Reported measurements

| composition | volume of the conventional unit cell [Å³], experimental |
|---|---|
| CaTiO3 (orthorhombic perovskite, Pnma, Z = 4, single crystal, Pbnm setting, single-crystal X-ray diffraction) | 223.6 |
| C10H9AuBrNS (P-1, 46 atoms per cell, 223 K, diffraction) | 559.5 |